Sn3PtLa3 (space group C2/m) was studied in r2SCAN, where its net moment equals 0.11 μB/atom.

GaInZn3N4 (space group Pm) was studied in r2SCAN, where its net moment equals 0.00 μB/atom.

Within r2SCAN+rVV10, PdNiBa4 (space group C2/c) is found to have a net moment of 0.06 μB/atom.

V2S (space group P4/nmm) was studied in r2SCAN+rVV10, where its net moment equals 0.00 μB/atom.

Within r2SCAN, LaMnSi2 (space group P21/m) is found to have a net moment of 0.00 μB/atom. As measured, LaMnSi2 (Cmcm) has a net moment of 0.45 μB/atom (extrapolated to infinite field, at 4.2 K, by magnetic measurements, on a polycrystal).

Within r2SCAN, YSc3Fe (space group Pm-3m) is found to have a net moment of 0.05 μB/atom.

Fe4Mn3F18 (space group I-43m) was studied in r2SCAN+U+rVV10, where its net moment equals 0.20 μB/atom.

Within r2SCAN+rVV10, MoLa3As5 (space group P1) is found to have a net moment of 0.00 μB/atom.

Within r2SCAN+rVV10, ordered Hg0.5Zn0.5Te (space group P-4m2) is found to have a net moment of 0.00 μB/atom.

Within r2SCAN+U, CaCrF6 (space group Fm-3m) is found to have a net moment of 0.25 μB/atom.

Within r2SCAN, InCu5O4 (space group P2/c) is found to have a net moment of 0.00 μB/atom.

Within r2SCAN, Zn2GeVP4 (space group I-4) (on the lattice of Zn2GeSiP4) is found to have a net moment of 0.12 μB/atom.

Within r2SCAN, Pt8CuNa15H16F64 (space group C2) is found to have a net moment of 0.00 μB/atom.

Rh4MgSc3 (space group Im-3m) was studied in r2SCAN, where its net moment equals 0.00 μB/atom.

Within WC, CrCs2ClBr5 (space group I4mm) (spins ferromagnetic) is found to have a net moment of 0.23 μB/atom.

Fe2GaV (space group P4/mmm) (on the lattice of VGaRu2) was studied in r2SCAN (remark: doubtful), where its net moment equals 0.78 μB/atom.